Calculations on tetragonal K<sub>2</sub>MgGeS<sub>4</sub> (I-42m) with r²SCAN+rVV10 yield a volume of 23 Å³/atom.
In the lab, CaZn2As2 (P-3m1) shows a volume of 21.03 Å³/atom (diffraction). With DFT (PBEsol), we obtain for trigonal CaZn<sub>2</sub>As<sub>2</sub> (P-3m1) a volume of 20 Å³/atom.
Calculations on cubic ordered Mg<sub>0.75</sub>Zn<sub>0.25</sub>S (P-43m) with DFT (PBEsol) yield a volume of 22 Å³/atom.
With hybrid DFT (HSE06), we obtain for monoclinic Ba<sub>2</sub>PbPoO<sub>6</sub> (C2/m) a volume of 16 Å³/atom.
Experiment gives YB2 (P6/mmm) at ambient pressure a volume of 12.12 Å³/atom (diffraction). With DFT (PBEsol), we obtain for AlB2-type YB2 (P6/mmm) (at 6 GPa) a volume of 11 Å³/atom.
Calculations on rhombohedral CsFeTiO<sub>4</sub> (R32) with r²SCAN+U yield a volume of 21 Å³/atom.
In the lab, ZrN (Fm-3m) shows a volume of 11.99 Å³/atom (diffraction). With DFT (LDA), we obtain for B1 zirconium(III) nitride a volume of 11 Å³/atom.
Calculations on orthorhombic Rh<sub>3</sub>B (Cmcm) with DFT (r2SCAN) yield a volume of 12 Å³/atom.
Calculations on gallium(III) antimonide with SevenNet-l3i5+D3(BJ) (machine-learned potential) yield a volume of 27 Å³/atom.
Experimentally, NaBF4 (Cmcm) has a volume of 12.11 Å³/atom (diffraction). With DFT (r2SCAN), we obtain for orthorhombic sodium borofluoride a volume of 12 Å³/atom.
With AM05, we obtain for CsBr2F (P4/mmm) (+2% biaxial strain in the (001) plane) a volume of 35 Å³/atom.
Calculations on orthorhombic BeAlF<sub>5</sub> (Cmc2<sub>1</sub>) with r²SCAN+rVV10 yield a volume of 12 Å³/atom.
Calculations on rhombohedral ScSbO<sub>3</sub> (R-3) with DFT (r2SCAN) yield a volume of 17 Å³/atom.
Calculations on hexagonal UBeSi (P6<sub>3</sub>/mmc) with DFT (r2SCAN) yield a volume of 18 Å³/atom.
Calculations on trigonal AgCuSn<sub>2</sub> (P-3m1) with DFT (PBE) yield a volume of 22 Å³/atom.
With DFT (PBEsol), we obtain for trigonal BaAlO(BO<sub>3</sub>) (P3) a volume of 14 Å³/atom.
With r²SCAN+rVV10, we obtain for EuSbS2F (P4/nmm) a volume of 21 Å³/atom.
Calculations on RhO2 (P42/mnm) (at 6 GPa) with DFT (r2SCAN) yield a volume of 10 Å³/atom.
With DFT (r2SCAN), we obtain for LuTiO<sub>3</sub> perovskite a volume of 11 Å³/atom.
Calculations on Li5BO4 (Cmcm) with r²SCAN+rVV10 yield a volume of 8 Å³/atom.
Calculations on Bi2Zn5Si4F36 (P-3) with HSE06+D3 yield a volume of 12 Å³/atom.
Experimentally, SnO2 (P42/mnm) has a volume of 11.91 Å³/atom (diffraction). With r²SCAN+rVV10, we obtain for alpha-PbO2-type tin(IV) oxide a volume of 12 Å³/atom.
Calculations on KNaZrTe3 (P21) with r²SCAN+rVV10 yield a volume of 36 Å³/atom.
In experiments on TaGa3 (I4/mmm), the volume is 16.05 Å³/atom (diffraction). Calculations on tetragonal TaGa<sub>3</sub> (I4/mmm) with DFT (PBE) yield a volume of 16 Å³/atom.
Measurements on CuAlBr4 (P-42c) find a volume of 29.04 Å³/atom (293 K, diffraction). With rev-vdW-DF2, we obtain for tetragonal cuprous aluminum tetrabromide (P-42c) a volume of 28 Å³/atom.
Calculations on tetragonal SrCa<sub>2</sub>BiN (P4/mmm) with DFT (r2SCAN) yield a volume of 25 Å³/atom.
Calculations on tetragonal CdTlAs (P4/nmm) with DFT (PBE) yield a volume of 27 Å³/atom.
In experiments on CaMg2Bi2 (P-3m1), the volume is 29.57 Å³/atom (173 K, diffraction). With DFT (r2SCAN), we obtain for CaMg2Bi2 (P-3m1) a volume of 30 Å³/atom.
Calculations on InMoS2 (P-6m2) with DFT (PBEsol) yield a volume of 20 Å³/atom.
Experimentally, Ag2F (P-3m1) has a volume of 14.56 Å³/atom (diffraction). With PW91, we obtain for silver subfluoride (Ag<sub>2</sub>F) a volume of 15 Å³/atom.
With r²SCAN+rVV10, we obtain for CsP (P212121) a volume of 34 Å³/atom.
In the lab, P4O7 (P21/c) shows a volume of 15.12 Å³/atom (diffraction). With r²SCAN+rVV10, we obtain for monoclinic tetraphosphorus heptaoxide (P2<sub>1</sub>/c) a volume of 14 Å³/atom.